Reported measurements

PrCoGe (PbFCl type, P4/nmm, Z = 2) by measurement -> conventional cell volume 119.6 Å³
TeS7Cl2 (Pnma, Z = 4, diffraction) by measurement -> conventional cell volume 1060 Å³